Simulation summary

Zn2Al (I4/mmm, No. 139) / r2SCAN / enthalpy of formation: 0.0 eV/atom
Ba3ZrNb4O15 (P4bm) / r2SCAN / hull distance: 30 meV/atom / cohesive energy: 6.69 eV/atom / theoretical density: 5.67 g/cm3
rock-salt ScSe (Fm-3m, No. 225) / r2SCAN / magnetic moment: 0.0 μB/atom
Ca4AgBi (C2/c) / r2SCAN / electron occupation of the 4d subshell per silver atom: 9.9 / mean energy of the filled silver 4d states measured from the Fermi level: -5.10 eV / electron occupation of the 6s subshell per bismuth atom: 1.9 / mean energy of the filled bismuth 6s states measured from the Fermi level: -11.12 eV / electron occupation of the 6p subshell per bismuth atom: 4.9 / mean energy of the filled bismuth 6p states measured from the Fermi level: -2.61 eV
TlAsF6 (R-3), -3% biaxial strain in the (11-20) plane / r2SCAN / unit cell dimension c: 7.299 Å / theoretical density: 5.615 g/cm3 / mean NN distance: 1.881 Å / shortest center-to-vertex distance in the As coordination polyhedron: 1.739 Å / distance from arsenic to the furthest atom in its first coordination sphere: 1.743 Å / lattice strain perpendicular to the (11-20) planes: 1.932 % [observed: unstrained TlAsF6 (R-3): c = 7.59 Å (powder XRD)]
Hf4Fe2In5 (P2/m) / r2SCAN / volume per atom: 20 Å³ per atom
Sc4Ag3Ga (P4/mmm, No. 123) / r2SCAN / average QTAIM charge of Sc: 1.51 e / average QTAIM charge of Ag: -1.52 e / average QTAIM charge of Ga: -1.49 e
Zn2SiO4-II / r2SCAN / theoretical density: 4.67 g/cm3 / energy relative to the most stable decomposition products: 15 meV/atom / cohesive energy: 4.96 eV/atom [observed: Zn2SiO4 (willemite, R-3): density = 3.9 g/cm³]
K2Li14Pb3O14 (Immm) / r2SCAN / calculated smallest valence-to-conduction band separation at the same k-point: 2.71 eV / calculated band gap in the presence of spin-orbit coupling: 2.57 eV
α-FeSO4(112) slab, top layer O, then O / r2SCAN+U / calculated E_gap at the surface: 2.97 eV
Sr3Ag2 (R-3) / r2SCAN / interband contribution to ε2 at 3 eV: 3.1 / interband contribution to ε2 at 5 eV: 1.9
Mg2CdHg4S7 (R3m, No. 160), +1.5% biaxial strain in the (0001) plane / r2SCAN-L / calculated energy gap: 0.4 eV